DFT results

According to PBEsol+DMFT, ScHfCoZn (P4mm) has a γ of 10.576 mJ/(mol K²).
According to DFT-r2SCAN, V6Mo (R-3) has an energy above the hull (EAH) of 16 meV atom⁻¹, an atomization energy per atom of 4.85 eV/atom, a total DOS at the Fermi energy of 1.34 per eV per atom, an unrenormalized Sommerfeld coefficient γ0 of 22.05 mJ/(mol K²) and a D_calc of 7.02 g cm⁻³.
According to DFT-r2SCAN, Y2RhIn8 (P4/mmm) has an energy above the hull (EAH) of 0.0 meV atom⁻¹, an atomization energy per atom of 3.53 eV/atom, a total DOS at the Fermi energy of 0.36 per eV per atom, an unrenormalized Sommerfeld coefficient γ0 of 9.3 mJ/(mol K²) and a D_calc of 7.73 g cm⁻³.
At the DFT-r2SCAN level, Sc5Au2 (Ibam) shows an energy above the hull (EAH) of 75 meV atom⁻¹, an atomization energy per atom of 4.39 eV/atom, a total DOS at the Fermi energy of 0.45 per eV per atom, an unrenormalized Sommerfeld coefficient γ0 of 7.42 mJ/(mol K²), a D_calc of 6.76 g cm⁻³ and a ΔEf with SOC of -0.573 eV/atom.
According to r2SCAN+U, CrVO4-type TiPO4 has a vibrational entropy S_vib at T = 50 K of 3.0 J/(mol K), a vibrational entropy S_vib at T = 100 K of 15.6 J/(mol K), a vibrational entropy S_vib at T = 200 K of 50.4 J/(mol K), a vibrational entropy S_vib at T = 298 K of 84.0 J/(mol K), a vibrational entropy S_vib at T = 600 K of 163.8 J/(mol K) and a vibrational entropy S_vib at T = 1000 K of 232.8 J/(mol K).
According to DFT-r2SCAN, CrMn5Ru2 (C2) has an energy above the hull (EAH) of 46 meV atom⁻¹, an atomization energy per atom of 4.14 eV/atom, a total DOS at the Fermi energy of 0.57 per eV per atom, an unrenormalized Sommerfeld coefficient γ0 of 10.72 mJ/(mol K²) and a D_calc of 8.00 g cm⁻³.
According to DFT-r2SCAN, Zr5Co4Ni (P4/mmm) has an energy above the hull (EAH) of 32 meV atom⁻¹, an atomization energy per atom of 5.51 eV/atom, a total DOS at the Fermi energy of 0.73 per eV per atom, an unrenormalized Sommerfeld coefficient γ0 of 17.2 mJ/(mol K²) and a D_calc of 7.56 g cm⁻³.
According to r2SCAN+U, SrMn2F6 (P-31m) has a molar heat capacity at constant volume at 50 K of 47.7 J/(mol K), a molar heat capacity at constant volume at 100 K of 109.8 J/(mol K), a molar heat capacity at constant volume at 200 K of 175.5 J/(mol K), a molar heat capacity at constant volume at 298 K of 199.8 J/(mol K), a molar heat capacity at constant volume at 600 K of 217.8 J/(mol K) and a molar heat capacity at constant volume at 1000 K of 222.3 J/(mol K).
According to DFT-PBEsol, antifluorite Mg2Ge (Fm-3m) has a lowest q = 0 optical phonon frequency ν_opt (minus sign if imaginary) of 217.5 1/cm, a coefficient of linear expansion at 300 K averaged over the three principal axes of 15.36 ppm/K, a Grüneisen constant γ at 300 K of 1.373, a Cp (300 K) of 70.65 J/(mol K) and a S(298.15 K) of 88.77 J/(mol K). Experiment gives it a linear thermal expansion coefficient of 15 10⁻⁶/K (300 K, quoted from Chung et al.), a Grüneisen parameter of 1.46 (polycrystal, 295 K, macroscopic value from thermal expansion and calorimetry), a heat capacity of 16.62 cal/(mol K) (298 K) and a standard entropy of 86.7 J/(mol K) (298 K).
At the DFT-PBEsol level, V3Ru (Pm-3n) shows a lowest q = 0 optical phonon frequency ν_opt (minus sign if imaginary) of 171.5 1/cm, a coefficient of linear expansion at 300 K averaged over the three principal axes of 6.482 ppm/K, a Grüneisen constant γ at 300 K of 1.611, a Cp (300 K) of 93.72 J/(mol K) and a S(298.15 K) of 104.68 J/(mol K).
At the DFT-r2SCAN level, Nb6WMo5 (Immm) shows an energy above the hull (EAH) of 7 meV atom⁻¹, an atomization energy per atom of 6.34 eV/atom, a total DOS at the Fermi energy of 0.56 per eV per atom, an unrenormalized Sommerfeld coefficient γ0 of 15.8 mJ/(mol K²), a D_calc of 10.12 g cm⁻³ and a ΔEf with SOC of -0.112 eV/atom.
According to DFT-r2SCAN, TaVMo6 (P4/mmm) has an energy above the hull (EAH) of 23 meV atom⁻¹, an atomization energy per atom of 5.90 eV/atom, a total DOS at the Fermi energy of 0.48 per eV per atom, an unrenormalized Sommerfeld coefficient γ0 of 9.04 mJ/(mol K²), a D_calc of 10.76 g cm⁻³ and a ΔEf with SOC of -0.104 eV/atom.
According to PBEsol+DMFT, Co3PtCu (R3m) (at 10 GPa) has a γ of 76.00 mJ/(mol K²).
According to PBEsol+DMFT, 3R-NbSe2 (R3m) has a γ of 7.887 mJ/(mol K²). Experiment gives NbSe2 (P63/mmc) a Sommerfeld coefficient of 19.08 mJ/(mol K²) (from 0.6 to 10 K, by relaxation calorimetry, on a single crystal).
At the DFT-r2SCAN level, MgCu4In (F-43m) shows an energy above the hull (EAH) of 0.0 meV atom⁻¹, an atomization energy per atom of 3.40 eV/atom, a total DOS at the Fermi energy of 0.43 per eV per atom, an unrenormalized Sommerfeld coefficient γ0 of 6.06 mJ/(mol K²) and a D_calc of 7.66 g cm⁻³.
According to DFT-r2SCAN, Ta3Ru (P4/mmm) has an energy above the hull (EAH) of 0.0 meV atom⁻¹, an atomization energy per atom of 7.85 eV/atom, a total DOS at the Fermi energy of 0.36 per eV per atom, an unrenormalized Sommerfeld coefficient γ0 of 3.36 mJ/(mol K²), a D_calc of 15.91 g cm⁻³ and a ΔEf with SOC of -0.323 eV/atom.
At the DFT-r2SCAN level, LaMgPd2 (Pmmn) shows an energy above the hull (EAH) of 39 meV atom⁻¹, an atomization energy per atom of 4.20 eV/atom, a total DOS at the Fermi energy of 0.43 per eV per atom, an unrenormalized Sommerfeld coefficient γ0 of 4.04 mJ/(mol K²) and a D_calc of 7.14 g cm⁻³.
At the DFT-r2SCAN level, alpha-cristobalite-like CO2 shows a coefficient of linear expansion at 300 K averaged over the three principal axes of 5.280 ppm/K, a Grüneisen constant γ at 300 K of 0.893, a Cp (300 K) of 34.29 J/(mol K) and a S(298.15 K) of 22.569 J/(mol K).
At the DFT-r2SCAN level, Pd4PtBi2 (C2/m) shows an energy above the hull (EAH) of 56 meV atom⁻¹, an atomization energy per atom of 3.99 eV/atom, a total DOS at the Fermi energy of 0.39 per eV per atom, an unrenormalized Sommerfeld coefficient γ0 of 6.44 mJ/(mol K²), a D_calc of 13.06 g cm⁻³ and a ΔEf with SOC of -0.112 eV/atom.
At the r2SCAN+rVV10, harmonic level, Y5BiTe4 (Immm) shows an ω_max (r2SCAN) of 174 1/cm, a r²SCAN-calculated S_vib at 298 K of 436 J/(mol K), a phonon ω_min (r2SCAN, negative if imaginary, else 0) of 0 1/cm, a r2SCAN Te-projected mean phonon frequency ⟨ω⟩ of 113 1/cm and a ⟨F⟩_Te (r²SCAN) of 111 N/m.
At the DFT-r2SCAN level, Zr4GaC2P (P-6m2) shows an energy above the hull (EAH) of 51 meV atom⁻¹, an atomization energy per atom of 6.55 eV/atom, a total DOS at the Fermi energy of 0.34 per eV per atom, an unrenormalized Sommerfeld coefficient γ0 of 6.48 mJ/(mol K²) and a D_calc of 6.19 g cm⁻³.
According to PBEsol+DMFT, MnNi3Se4 (P-43m) has a γ of 11.520 mJ/(mol K²).
According to r2SCAN+rVV10, Sb2TeSe2 (R3m) has a molar heat capacity at constant volume at 50 K of 66.5 J/(mol K), a molar heat capacity at constant volume at 100 K of 103.0 J/(mol K), a molar heat capacity at constant volume at 200 K of 118.5 J/(mol K), a molar heat capacity at constant volume at 298 K of 122.0 J/(mol K), a molar heat capacity at constant volume at 600 K of 124.0 J/(mol K) and a molar heat capacity at constant volume at 1000 K of 124.5 J/(mol K).
According to PBEsol+DMFT, V4MoC4 (I4/m) has a γ of 12.780 mJ/(mol K²).